First-principles data

According to r2SCAN+rVV10, HfNi3 (R-3m) has a mean atomic volume of 12 Å³/atom.

According to r2SCAN+rVV10, SnS (Cmc21) has a mean Bader charge on tin atoms of 1.02 e and a mean Bader charge on sulfur atoms of -1.02 e.

According to r2SCAN with HSE06 band edges, Al2GeSe (I-42d) has a p-type limit of EF − EV of 0.37 eV and an EC − EF at the n-type dopability limit of 0.27 eV.

At the HSE06 + spin-orbit coupling level, n-type carriers in SrV2F12 (P-4m2) (remark: The electrons are so heavy that they may hop rather than move in bands, which the calculation assumes) shows a thermoelectric power (TEP) at 300 K with doping of 1e+18 per cubic centimetre of -734 μV K⁻¹, a thermoelectric power (TEP) at 300 K with doping of 1e+19 per cubic centimetre of -536 μV K⁻¹, a thermoelectric power (TEP) at 300 K with doping of 1e+20 per cubic centimetre of -339 μV K⁻¹ and a thermoelectric power (TEP) at 300 K with doping of 1e+21 per cubic centimetre of -154 μV K⁻¹.

According to r2SCAN with HSE06 band edges, interstitial H in LaTmO3 (Pnma) (in the growth that favours it most) (remark: further charges may be stable) has a formation energy ΔEf with the Fermi level at the center of the bandgap of 1.40 eV.

According to r2SCAN+rVV10, CeAuBr6 (C2/m) has a number of 5d electrons per cerium atom in filled states of 2.0, a number of 4f electrons per cerium atom in filled states of 1.0, an occupied Ce 4f band center relative to the valence band maximum of -1.46 eV, a number of 5d electrons per gold atom in filled states of 9.4, an occupied Au 5d band center relative to the valence band maximum of -3.93 eV and a number of 4p electrons per bromine atom in filled states of 5.2.

At the PBEsol level, AuZn (P-6m2) shows a mean atomic volume of 18 Å³/atom. As measured, AuZn (Pm-3m) has a volume of 15.48 Å³/atom (diffraction).

According to r2SCAN, Sr3Pt3Zn2 (Cmcm) has a Sr 4d contribution to N(EF) in states per eV per Sr atom of 0.36, a Pt 5d contribution to N(EF) in states per eV per Pt atom of 0.15 and a Zn 3d contribution to N(EF) in states per eV per Zn atom of 0.007.

According to r2SCAN + spin-orbit coupling, electrons in BaLaAlO4 (P212121) has a thermoelectric power (TEP) at 600 K with doping of 1e+18 per cubic centimetre of -728 μV K⁻¹, a thermoelectric power (TEP) at 600 K with doping of 1e+19 per cubic centimetre of -530 μV K⁻¹, a thermoelectric power (TEP) at 600 K with doping of 1e+20 per cubic centimetre of -333 μV K⁻¹ and a thermoelectric power (TEP) at 600 K with doping of 1e+21 per cubic centimetre of -152 μV K⁻¹.

According to PBEsol, Mg2ZnO3 (P-6m2) (+2% biaxial strain parallel to (0001)) has a softest optical mode frequency at q = 0 (negative if unstable) of 105.8 cm⁻¹, an average lattice thermal conductivity at 300 K of 23.18 W m⁻¹ K⁻¹, a phonon thermal conductivity perpendicular to the c-axis at 300 K of 21.41 W m⁻¹ K⁻¹, a c-axis κ_lat at 300 K of 26.71 W m⁻¹ K⁻¹ and an average κL at 300 K (isotopically pure) of 23.75 W m⁻¹ K⁻¹.

According to r2SCAN, Zr4CuAl (P4/mcc) has a mean Bader charge on zirconium atoms of 0.66 e, a mean Bader charge on copper atoms of -1.37 e and a mean Bader charge on aluminum atoms of -1.24 e.

According to PBEsol, In2O3 (C2/m) (at 2 gigapascals) has a reciprocal of the direction-averaged inverse hole effective mass of 1.176 m_e.